KCa3Al3Ge3O14 (Cm, No. 8)
functional: r²SCAN
B0: 91 GPa

Pd7Se4 (P21212, No. 18)
functional: r²SCAN
formation energy from the elements: -0.30 eV/atom

ordered Sr2Cd0.5Hg0.5As2 (Cm, No. 8)
functional: HSE06
lattice parameter a: 16.96 angstrom
lattice parameter b: 4.462 angstrom
cell parameter along the c axis: 7.664 angstrom
crystallographic density Dx: 5.514 g/cm^3
average distance from each atom to its closest neighbor: 2.886 angstrom
β (conventional cell): 90.09 degrees

CaCoRuAs2 (I-4m2, No. 119)
functional: r²SCAN
EFG tensor eigenvalue Vzz for As: -2.75 ×10²¹ V/m²
EFG asymmetry parameter η at the As site: 0.42
absolute value of eQV_zz/h at the arsenic nucleus: 20.7 MHz
highest nuclear quadrupole resonance frequency of arsenic: 10.6 MHz

MnCoNiIn (F-43m, No. 216)
functional: r²SCAN
average Bader volume of Mn: 11.7 Å3
average Bader volume of Co: 13.3 Å3
average Bader volume of Ni: 13.7 Å3
average Bader volume of In: 15.6 Å3

Hf6SnC (R-3, No. 148)
functional: r²SCAN
CIELAB lightness L*: 75
CIELAB a* (+ red, − green): 2
b* value: 2
CIE 1976 a,b chroma: 3

Rb2Cu3HgF12 (C2/m, No. 12)
functional: r²SCAN
density of states at the Fermi energy including spin-orbit interaction: 0.21 per eV per atom

MgZn2S3 (P3m1, No. 156), (0001)-plane biaxial strain: +1%, cell clamped out of plane
functional: optPBE-vdW
elastic strain energy: 1.806 meV atom⁻¹
mean biaxial stress (tension positive): 1.456 GPa

Ti2Ge (P-62m, No. 189)
functional: PBEsol+DMFT at 600 K with a fixed double counting, paramagnetic
band gap of the paramagnetic state from DMFT: 0.0 eV
m*/m_band (DMFT): 1.23
linear specific-heat coefficient γ (DMFT, per f.u.): 4.6 mJ/(mol K²)
largest unscreened (instantaneous) local moment along one axis within DMFT: 1.65 Bohr magnetons
max. long-lived local moment mz (DMFT, PM phase): 0.14 Bohr magnetons

Zn2InPN4 (Pmn21, No. 31)
functional: r²SCAN
volume per atom: 11.5 Å3/atom

crystalline Ni3Al–a-HfO2 interface, with 7 O/nm² at the interface
functional: r²SCAN
remark: a learned potential made the glass; this method failed its lab check
effective work function: 5.137 eV

In(110)/AuI(001) stack
functional: r²SCAN+rVV10
shortest nearest-neighbor distance across the interface: 3.54 angstrom
interface dipole potential step ΔV: 0.05 eV

VTa2N3 (R32, No. 155)
functional: PET-MAD-S 1.6 (machine-learned potential)
lowest Γ-point phonon frequency excluding acoustic modes (imaginary reported as negative): 208.4 cm^-1

alpha-Y2Si2O7
functional: r²SCAN+SOC
valence-band spin splitting Δv: 0.00 meV
valence-band spin-splitting coefficient α: 0.00 eV Å
CB spin splitting: 0.00 meV
spin-splitting coefficient α for conduction electrons: 0.00 eV Å

IrGe (Pnma, No. 62), at a temperature of 600 K
functional: r²SCAN
phonon frequency below which 50% of the heat is carried: 46 cm^-1
phonon frequency below which 90% of the heat is carried: 119 cm^-1

Y3Mg3IrCuGa (P-6, No. 174)
functional: r²SCAN
spectral reflectance R(λ) at 450 nm: 57 %
spectral reflectance R(λ) at 550 nm: 62 %
spectral reflectance R(λ) at 633 nm: 59 %
spectral reflectance R(λ) at 650 nm: 58 %

Ti5NbPt2 (P-4m2, No. 115)
functional: r²SCAN
Bader partial charge averaged over Ti sites: 1.01 e
Bader partial charge averaged over Nb sites: 0.29 e
Bader partial charge averaged over Pt sites: -2.67 e

CaCuBN (P4/nmm, No. 129)
functional: r²SCAN
unscreened free-carrier plasma energy ħω_p: 4.20 eV
lowest principal unscreened plasma frequency: 2.08 eV
position of the lowest plasmon resonance: 12.92 eV
Q_LSP (−ε′/ε″) at 633 nm: 0.33
αs (opaque sample): 46 %
T_lum (film thickness 10 nm): 73 %

Th2O(PO4)2 (Cmce, No. 64), (100) slab, outermost layer 2 O, subsurface Th2O5P2
functional: r²SCAN
ESS − EV (filled surface states): 0.32 eV
lowest empty surface level below the bottom of the conduction band: 0.19 eV
mean of the two principal surface stresses (tension positive): 1.7 N/m

α-Ti3AlC2
functional: r²SCAN
electrical resistivity at 300 K: 17.0 uOhm cm
experiment: resistivity 40 μΩ cm (hexagonal 312 MAX phase, ceramic, 300 K, literature transport measurement)

AgCuVSO3 (P1, No. 1)
functional: PBEsol
theoretical electronic band gap: 0.00 eV

K3TbBi2Te6 (C2/m, No. 12)
functional: r²SCAN+rVV10
remark: 4f levels left out
energy above the convex hull: 4 meV atom⁻¹
crystallographic density Dx: 5.61 g/cm^3
ΔHf (incl. SOC): -0.993 eV/atom

InGeTe3 (P-31m, No. 162)
functional: BEEF-vdW
remark: doubtful
directional harmonic mean hole mass ⟨1/mh*⟩⁻¹: 0.299 m₀

La2Ir3CuP4 (C222, No. 21), substitutional Ag impurity at the Ir site (Ag_Ir) (4-fold site), site fraction 1/9
functional: PBEsol
remark: doubtful: it relaxed to a cell whose proportions differ from the given one's by over 8%
density of electronic states g(E) within roughly 0.4 eV on either side of the Fermi level: 0.350 states/eV per atom

Sc4ZnAl3 (R-3m, No. 166)
functional: r²SCAN
real part of the dielectric function at 633 nm: -0.70
absorptive part ε2 of the complex permittivity for 633 nm light: 29

RuNi3Cu3Al (R3m, No. 160)
functional: SOGGA
density of electronic states g(E) within roughly 0.2 eV on either side of the Fermi level: 0.956 states/eV per atom

MgSnO3 (R3c), Li on Mg's site
functional: r²SCAN with HSE06 band edges
remark: further charges may be stable
full width at half maximum of the emission band at 300 K for electron capture at charge 0: 0.66 eV

Ta4GeSiC2 (P-6m2)
functional: r²SCAN
theoretical electronic band gap: 0.00 eV

Sr2AgGe3 (Fmmm)
functional: r²SCAN
ρλ along the worst axis: 146 ×10⁻¹⁶ Ω m²

C20H11ClN2O3 (P-1, No. 2)
functional: r²SCAN+rVV10
conduction-band effective mass at 7° to the b direction: 2.1 m₀
effective mass of electrons at an angle of 14° to the normal of the (100) plane: 11 m₀
electron effective mass along a direction 5° from the reciprocal axis c*: 24 m₀

θ-Al2O3, substitutional Ga impurity at the Al site complexed with a substitutional Ga impurity at the Al site (Ga_Al–Ga_Al)
functional: HSE06
binding energy (Fermi level at the valence band maximum, isolated defects minus complex): 0.00 eV
binding energy (Fermi level in the middle of the gap, isolated defects minus complex): 0.00 eV
binding energy (neutral defects, isolated defects minus complex): 0.00 eV

ZnGa2Se2S2 (C2, No. 5)
functional: r²SCAN
energy above the convex hull: 6 meV atom⁻¹
crystal binding energy relative to isolated atoms: 3.41 eV/atom
crystallographic density Dx: 4.48 g/cm^3